## Cu2CoSnS4 (space group I-42m)
MS2 results
average volume per atom: 19.6 Å3/atom
observed: volume = 19.63 Å³/atom (diffraction)